compound	space group	case	experimental value	functional	remark	result
dolomite-type MgSn(BO3)2	-	at T = 600 K	-	r2SCAN	-	lattice thermal conductivity 7.4 W/(m K); isotopically pure lattice thermal conductivity 7.7 W/(m K); lattice thermal conductivity in 100 nm grains 5.5 W/(m K); lattice thermal diffusivity 2.0 mm²/s; isochoric heat capacity 3.63 MJ/(m³ K); heat capacity weighted anharmonic linewidth percent of frequency 1.8
KAgF6	R-3m, No. 166	-	-	PET-MAD-S 1.6+D3(BJ) (machine-learned potential)	-	shear modulus (Hill average) 15.68 GPa; Young's modulus (Hill average) 39.25 GPa; elastic constant C11 47.61 GPa; elastic constant C12 19.61 GPa; elastic constant C13 11.59 GPa; elastic constant C33 56.44 GPa
Ba(N3)2	P21/m	(011) surface, ending in 4 N over N, from the bulk band edges	-	r2SCAN	-	surface electron affinity 2.05 eV
Co2VTe3	P21/m	-	-	r2SCAN+rVV10	-	nearest neighbours (Co–V) 2.40 Å; nearest neighbours (Co–Te) 2.54 Å
Na2Sr3NpS6	C2/m, No. 12	-	-	r2SCAN+rVV10 shifted to the HSE06 gap	-	refractive index at long wavelengths 2.12; electronic permittivity 4.51; refractive index at 589 nm 2.21; birefringence at long wavelengths 0.039; birefringence at 589 nm 0.052; Abbe number 16
VAu2	Immm, No. 71	-	-	PBEsol+DMFT	not the ground state	largest lasting moment of a d shell in the paramagnet 2.254 μB; largest instantaneous moment of a d shell 2.756 μB
CrOF3	P41, No. 76	-	-	r2SCAN+U	-	magnetic moment 0.20 μB/atom
V8C7	P4332, No. 212	at T = 300 K	-	r2SCAN	-	frequency below which heat is carried in 100 nm grains (50%) 141 cm-1; frequency below which heat is carried in 100 nm grains (90%) 234 cm-1
Pd14SnTe	P4/mmm, No. 123	-	-	r2SCAN	-	mean Bader charge (Pd) -0.10 e; mean Bader charge (Sn) 0.91 e; mean Bader charge (Te) 0.45 e
C18H18Br2N2	P21/c, No. 14	hole self-trapping	-	r2SCAN+rVV10	-	trapping energy 0.47 eV; level above valence band 1.49 eV; distortion energy 1.02 eV
alpha-TeO2	-	-	electronic permittivity = 5.38 (alpha, tetragonal paratellurite, single crystal, along c, 300 K, FT-IR reflectance)	HSE06	-	electronic permittivity 4.54; lowest optical vibration at Γ 56 cm⁻¹; highest vibration at Γ, with the longitudinal shift 833 cm⁻¹
Fe5CuAl6	Cmmm, No. 65	-	-	r2SCAN	-	bulk modulus 136 GPa